1. Ba6Mn5O15 in R32, temperature: 300: Boltzmann equation in PET-OMat, on a structure that the potential relaxed and DFT didn't ratio of coherences' conductivity κ_C to total lattice thermal conductivity at 300 K (Boltzmann equation, machine-learned force field) 41.00 %, Γ_4ph/Γ_total of heat-carrying modes (300 K, BTE, ML potential) 4.0 %, thermal-conductivity-weighted median phonon mean free path at 300 K from the BTE with a machine-learning interatomic potential 9.9 nm, phonon thermal conductivity along a at 300 K from the BTE with MLIP force constants 0.88 W m⁻¹ K⁻¹, lattice thermal conductivity κ_b at 300 K from BTE calculations with an ML potential 0.88 W m⁻¹ K⁻¹, c-axis κ_lat at 300 K from Boltzmann transport with a machine-learned force field 1.89 W m⁻¹ K⁻¹
2. Li2NiO3 in C2/m, temperature: 300: Boltzmann equation in PET-MAD, on a structure that the potential relaxed and DFT didn't ratio of coherences' conductivity κ_C to total lattice thermal conductivity at 300 K (Boltzmann equation, machine-learned force field) 4.70 %, Γ_4ph/Γ_total of heat-carrying modes (300 K, BTE, ML potential) 11.0 %, thermal-conductivity-weighted median phonon mean free path at 300 K from the BTE with a machine-learning interatomic potential 26.7 nm, phonon thermal conductivity along a at 300 K from the BTE with MLIP force constants 14.67 W m⁻¹ K⁻¹, lattice thermal conductivity κ_b at 300 K from BTE calculations with an ML potential 13.21 W m⁻¹ K⁻¹, c-axis κ_lat at 300 K from Boltzmann transport with a machine-learned force field 7.61 W m⁻¹ K⁻¹
3. TiGeO4 in No. 119, temperature: 300: Boltzmann equation in PET-MAD, on a structure that the potential relaxed and DFT didn't ratio of coherences' conductivity κ_C to total lattice thermal conductivity at 300 K (Boltzmann equation, machine-learned force field) 2.13 %, Γ_4ph/Γ_total of heat-carrying modes (300 K, BTE, ML potential) 3.8 %, thermal-conductivity-weighted median phonon mean free path at 300 K from the BTE with a machine-learning interatomic potential 38.8 nm, phonon thermal conductivity along a at 300 K from the BTE with MLIP force constants 19.73 W m⁻¹ K⁻¹, lattice thermal conductivity κ_b at 300 K from BTE calculations with an ML potential 19.73 W m⁻¹ K⁻¹, c-axis κ_lat at 300 K from Boltzmann transport with a machine-learned force field 16.66 W m⁻¹ K⁻¹
4. zirconium nickel stannide in No. 186, temperature: 300: Boltzmann equation in PET-MAD, on a structure that the potential relaxed and DFT didn't ratio of coherences' conductivity κ_C to total lattice thermal conductivity at 300 K (Boltzmann equation, machine-learned force field) 1.56 %, Γ_4ph/Γ_total of heat-carrying modes (300 K, BTE, ML potential) 4.6 %, thermal-conductivity-weighted median phonon mean free path at 300 K from the BTE with a machine-learning interatomic potential 33.8 nm, phonon thermal conductivity along a at 300 K from the BTE with MLIP force constants 7.91 W m⁻¹ K⁻¹, lattice thermal conductivity κ_b at 300 K from BTE calculations with an ML potential 7.91 W m⁻¹ K⁻¹, c-axis κ_lat at 300 K from Boltzmann transport with a machine-learned force field 9.10 W m⁻¹ K⁻¹; vs measured: ZrNiSn (F-43m): thermal conductivity 8.8 W/(m K) (300 K); ZrNiSn (half-Heusler, F-43m): thermal conductivity 11.4 W/(m K) (298 K)
5. ordered Cu3Ta0.5Nb0.5Te2Se2 in No. 216, temperature: 300: Boltzmann equation in PET-MAD, on a structure that the potential relaxed and DFT didn't ratio of coherences' conductivity κ_C to total lattice thermal conductivity at 300 K (Boltzmann equation, machine-learned force field) 2.63 %, Γ_4ph/Γ_total of heat-carrying modes (300 K, BTE, ML potential) 10.7 %, thermal-conductivity-weighted median phonon mean free path at 300 K from the BTE with a machine-learning interatomic potential 110.9 nm, phonon thermal conductivity along a at 300 K from the BTE with MLIP force constants 4.18 W m⁻¹ K⁻¹, lattice thermal conductivity κ_b at 300 K from BTE calculations with an ML potential 4.18 W m⁻¹ K⁻¹, c-axis κ_lat at 300 K from Boltzmann transport with a machine-learned force field 4.18 W m⁻¹ K⁻¹
6. Li3CuO3 in No. 136, temperature: 300: Boltzmann equation in PET-OMat, on a structure that the potential relaxed and DFT didn't ratio of coherences' conductivity κ_C to total lattice thermal conductivity at 300 K (Boltzmann equation, machine-learned force field) 15.11 %, Γ_4ph/Γ_total of heat-carrying modes (300 K, BTE, ML potential) 11.1 %, thermal-conductivity-weighted median phonon mean free path at 300 K from the BTE with a machine-learning interatomic potential 38.6 nm, phonon thermal conductivity along a at 300 K from the BTE with MLIP force constants 5.29 W m⁻¹ K⁻¹, lattice thermal conductivity κ_b at 300 K from BTE calculations with an ML potential 5.29 W m⁻¹ K⁻¹, c-axis κ_lat at 300 K from Boltzmann transport with a machine-learned force field 4.27 W m⁻¹ K⁻¹
7. NaZnGaAl2P4 in No. 160, temperature: 300: Boltzmann equation in PET-MAD, on a structure that the potential relaxed and DFT didn't ratio of coherences' conductivity κ_C to total lattice thermal conductivity at 300 K (Boltzmann equation, machine-learned force field) 2.25 %, Γ_4ph/Γ_total of heat-carrying modes (300 K, BTE, ML potential) 14.2 %, thermal-conductivity-weighted median phonon mean free path at 300 K from the BTE with a machine-learning interatomic potential 16.3 nm, phonon thermal conductivity along a at 300 K from the BTE with MLIP force constants 9.19 W m⁻¹ K⁻¹, lattice thermal conductivity κ_b at 300 K from BTE calculations with an ML potential 9.19 W m⁻¹ K⁻¹, c-axis κ_lat at 300 K from Boltzmann transport with a machine-learned force field 1.09 W m⁻¹ K⁻¹
8. LiCu2VS4 in No. 111, temperature: 300: Boltzmann equation in PET-MAD, on a structure that the potential relaxed and DFT didn't ratio of coherences' conductivity κ_C to total lattice thermal conductivity at 300 K (Boltzmann equation, machine-learned force field) 1.07 %, Γ_4ph/Γ_total of heat-carrying modes (300 K, BTE, ML potential) 14.9 %, thermal-conductivity-weighted median phonon mean free path at 300 K from the BTE with a machine-learning interatomic potential 82.0 nm, phonon thermal conductivity along a at 300 K from the BTE with MLIP force constants 10.19 W m⁻¹ K⁻¹, lattice thermal conductivity κ_b at 300 K from BTE calculations with an ML potential 10.19 W m⁻¹ K⁻¹, c-axis κ_lat at 300 K from Boltzmann transport with a machine-learned force field 3.45 W m⁻¹ K⁻¹
9. scandium pyrosilicate in No. 12, temperature: 300: Boltzmann equation in PET-MAD, on a structure that the potential relaxed and DFT didn't ratio of coherences' conductivity κ_C to total lattice thermal conductivity at 300 K (Boltzmann equation, machine-learned force field) 3.87 %, Γ_4ph/Γ_total of heat-carrying modes (300 K, BTE, ML potential) 8.6 %, thermal-conductivity-weighted median phonon mean free path at 300 K from the BTE with a machine-learning interatomic potential 40.3 nm, phonon thermal conductivity along a at 300 K from the BTE with MLIP force constants 10.85 W m⁻¹ K⁻¹, lattice thermal conductivity κ_b at 300 K from BTE calculations with an ML potential 9.56 W m⁻¹ K⁻¹, c-axis κ_lat at 300 K from Boltzmann transport with a machine-learned force field 10.34 W m⁻¹ K⁻¹; vs measured: thermal conductivity 9.3 W/(m K) (polycrystal, 295 K, steady-state thermoreflectance)
10. CuO in Cccm, temperature: 300: Boltzmann equation in PET-MAD, on a structure that the potential relaxed and DFT didn't ratio of coherences' conductivity κ_C to total lattice thermal conductivity at 300 K (Boltzmann equation, machine-learned force field) 1.24 %, Γ_4ph/Γ_total of heat-carrying modes (300 K, BTE, ML potential) 9.9 %, thermal-conductivity-weighted median phonon mean free path at 300 K from the BTE with a machine-learning interatomic potential 64.9 nm, phonon thermal conductivity along a at 300 K from the BTE with MLIP force constants 33.88 W m⁻¹ K⁻¹, lattice thermal conductivity κ_b at 300 K from BTE calculations with an ML potential 37.13 W m⁻¹ K⁻¹, c-axis κ_lat at 300 K from Boltzmann transport with a machine-learned force field 25.84 W m⁻¹ K⁻¹; vs measured: CuO (C2/c): thermal conductivity 17.7 W/(m K) (ceramic, 311 K, bulk density 6.76 g/cm3), thermal conductivity 17.65 W/(m K) (300 K)
11. HgAl2SnSb4 in No. 82, temperature: 300: Boltzmann equation in PET-MAD, on a structure that the potential relaxed and DFT didn't ratio of coherences' conductivity κ_C to total lattice thermal conductivity at 300 K (Boltzmann equation, machine-learned force field) 1.17 %, Γ_4ph/Γ_total of heat-carrying modes (300 K, BTE, ML potential) 20.0 %, thermal-conductivity-weighted median phonon mean free path at 300 K from the BTE with a machine-learning interatomic potential 154.4 nm, phonon thermal conductivity along a at 300 K from the BTE with MLIP force constants 4.21 W m⁻¹ K⁻¹, lattice thermal conductivity κ_b at 300 K from BTE calculations with an ML potential 4.21 W m⁻¹ K⁻¹, c-axis κ_lat at 300 K from Boltzmann transport with a machine-learned force field 3.60 W m⁻¹ K⁻¹